First-principles data

Formula & Space group & Case & Method & Remark & Result & measured \\
\hline
InPO4 & I41/amd, No. 141 & point defect Pb_{In}, 1 in 8 & Hartree-Fock & - & net spin moment of the cell 1 μB; largest spin moment on one atom 0.437 μB & - \\
Cd8S6SeTe & R3m, No. 160 & -1% uniaxial strain along [0001] & HSE06 & - & volume 26.9 Å³/atom & - \\
BiZr2P & P63/mmc, No. 194 & - & r²SCAN & - & unscreened plasma energy of free electrons 2.43 eV; least unscreened plasma energy over polarisations 2.32 eV; lowest plasmon 17.86 eV; sunlight absorbed by an opaque piece 48 %; daylight through a 10 nm film 26 %; width of hyperbolic range 0.00 eV & - \\
NbIr3 on AlGaN2(0001) & - & - & r2SCAN with HSE06 band edges & this method failed its lab check & electron barrier 2.37 eV; hole barrier 1.81 eV & - \\
AlNi2Fe2 & R-3m, No. 166 & - & r2SCAN+rVV10 & - & volume 11.5 Å³/atom & - \\
K2Pb2S3O12 & I213, No. 199 & - & r²SCAN & - & volume 16.1 Å³/atom & - \\
InTaTiC & P-6m2, No. 187 & - & r²SCAN & - & colour CIELAB (L*) 74; colour CIELAB (a*) -1; colour CIELAB (b*) -2; colour CIELAB (C*) 3 & - \\
antifluorite Ca2Ge & - & -0.75% biaxial strain in the (001) plane & r²SCAN & - & volume 30.5 Å³/atom & unstrained Ca2Ge (P63mc): volume 31.39 Å³/atom (diffraction) \\
SbAsTe3 & C2/m, No. 12 & - & r2SCAN + spin-orbit coupling & The undoped crystal's own electrons and holes change the coefficient by 10 μV/K or more up to 10¹⁸ per cm³ at 300 K, up to 10¹⁹ at 600 K and up to 10²⁰ at 900 K, and the second set's often at heavier doping and lower temperature too. Those values, of which some even have their sign reversed, hang on the gap, and on giving electrons and holes the same relaxation time. r2SCAN usually makes a gap too narrow. HSE06 gives these bands a gap of 0.35 eV & undoped Seebeck coefficient (300 K) 38 μV/K; undoped Seebeck coefficient (600 K) -46 μV/K; undoped Seebeck coefficient (900 K) -64 μV/K & - \\
ordered YSi0.5Ge0.5 & Amm2, No. 38 & - & MS1 & - & density of states within about 0.2 eV of the Fermi level 0.460 states/eV per atom; mean Fermi velocity 4.848 10⁵ m/s & - \\
Ru2Mg3Y2 & C2/m, No. 12 & - & r²SCAN & - & formation energy -0.20 eV/atom & - \\
Cd2SrF6 & P-31m, No. 162 & - & r²SCAN & - & energy above hull 77 meV/atom; cohesive energy 4.02 eV/atom; density 4.74 g/cm³ & - \\
cristobalite-type GeO2 & P41212, No. 92 & - & HSE06+BSE & - & binding energy of the lowest direct exciton 1.076 eV; refractive index at 589 nm with excitons 1.697 & GeO2 (amorphous): refractive index 1.608 (at 589 nm, 293 K) \\
gillespite (FeBaSi4O10) & - & - & AM05 & - & elastic constant C33 92.7 GPa; elastic constant C44 16.9 GPa; elastic constant C66 41.7 GPa & - \\
AlCuBaSi2 & I-4m2, No. 119 & - & r²SCAN & - & density 4.75 g/cm³ & - \\
Au2PdLa5 & Pbam, No. 55 & - & r²SCAN & - & width of hyperbolic range 0.00 eV; mean interband ε2 from 800 to 2500 nm 49 & - \\